Calculated properties

crystal, space group, system, method, remark, result, measured
CdAlAsSe(11-20), R3m, -, r2SCAN+rVV10, -, surface electron affinity (semilocal DFT) 4.09 eV; E_vac − E_VBM (semilocal DFT) 5.71 eV, -
Sc₂PtZn, P4/mmm, -, r²SCAN, -, Re εr at 633 nm wavelength -5.2; ε2 at 633 nm 13, -
KFe(SO₄)₂, P-3, -, r2SCAN+U, -, mean atomic volume 13.5 A^3/atom, KFe(SO4)2 (C2/m): volume 13.74 Å³/atom (diffraction)
"YZn (110) [Pm-3m] on CaGeN₂ (110) [I-42d], coincidence cell 3", -, -, r2SCAN+rVV10, -, minimum atom–atom distance between film and substrate 2.01 Å; interface dipole 0.481 eV, -
SnBr₂I₂, C2/c, -, GLLB-SC, doubtful, direction-averaged hole mass mh (harmonic mean) 2.321 m₀, -
ScAl₇O₁₂, R-3, -, r²SCAN, -, elastic shear modulus 143 GPa; modulus of elasticity 359 GPa, -
Sc₃Pt₄Ge₄, Immm, -, r²SCAN, -, N(EF) 0.34 per eV per atom, -
BaPbSi₂O₆, Cmcm, "neutral O monovacancy (V_{O}), 16h position, fractional coordinates 0.24, 0.15, 0.05, under oxygen-rich conditions", r²SCAN, -, unrelaxed formation energy E_f 5.77 eV; change in net magnetic moment 0.0 μB, -
Y5Al, P4/mmm, -, r²SCAN, -, mean atomic volume 30.3 A^3/atom, -
Ta₂VC₂, C2/m, -, r²SCAN, -, interband ε2 at 3 eV 15; interband ε2 at 5 eV 11, -
Y₂Ni₂In(110), P4/mbm, "terminated by half a plane of In, with Y beneath", r²SCAN, -, vacuum work function 3.75 eV, -
Y₄GeO₈, Pnma, "Ge-on-Y antisite (Ge_{Y}), 8d site (0.1, 0.01, 0.53)", r2SCAN with HSE06 band edges, -, charge-state transition level (+1/-1) referenced to the VBM 3.01 eV; charge-state transition level (+1/-1) under the CBM 1.99 eV, -
SnGe₃Si₂N₈, C2/m, "neutral Ge monovacancy (V_{Ge}) (4-fold site), supercell of 28 atoms", r²SCAN, -, net magnetic moment of the simulation cell (spin only) 4 μB; maximum site-projected spin moment 0.724 μB, -
Cu2Al2Se3S, C2, -, HSE06, -, theoretical lowest direct bandgap 2.47 eV; theoretical electronic band gap Eg with SOC included 2.46 eV, -
AlGaMgO₄, R3m, -, LDA, -, direction-averaged hole mass mh (harmonic mean) 1.055 m₀, -
NaCeSe₄, P4/nbm, -, r2SCAN+rVV10, -, effective mass of electrons in the (001) plane 0.59 m₀; electron effective mass along c 23 m₀, -
Ba₂Pa(SH)S₄, Cmc2₁, -, r2SCAN+rVV10, -, convex hull distance ΔE_hull 18 meV per atom; E_coh per atom 5.09 eV per atom; mass density 4.85 g cm⁻³; formation energy per atom including spin-orbit coupling -1.874 eV per atom, -
V (111) [Im-3m] on SrMg₂N₂ (0001) [P-3m1], -, -, r2SCAN+rVV10, this method failed a lab check: work of separation, W_sep 2.55 J/m², -
Sr₂NiAu, Amm2, -, r²SCAN, -, spectral reflectance R(λ) at 450 nm 52 %; spectral reflectance R(λ) at 550 nm 50 %; spectral reflectance R(λ) at 633 nm 51 %; spectral reflectance R(λ) at 650 nm 50 %, -
Ag₂HgSnS₄, I-42m, "neutral S monovacancy (V_{S}), S-rich growth conditions", r2SCAN+rVV10, -, unrelaxed formation energy E_f 2.47 eV; change in net magnetic moment 0.0 μB, -
TiGeTe6, C2/m, -, r2SCAN+rVV10, -, VB1–VB2 splitting 0.16 eV, -
Fm-3m MgO(100) on Fm-3m CsF(100), -, -, r2SCAN+rVV10 with HSE06 band edges, -, valence band discontinuity ΔEv (positive if higher in MgO) 3.01 eV; conduction band discontinuity ΔEc (positive if higher in MgO) 2.36 eV, -
TaPd6Ag3, P21/m, -, r²SCAN, -, Fermi-level DOS including spin-orbit effects 0.40 per eV per atom, -
RuAsTe, P21/c, Te vacancy, r2SCAN with HSE06 band edges, further charges may be stable, charge-state transition level (+1/0) referenced to the VBM 0.77 eV; charge-state transition level (+1/0) under the CBM 0.87 eV, -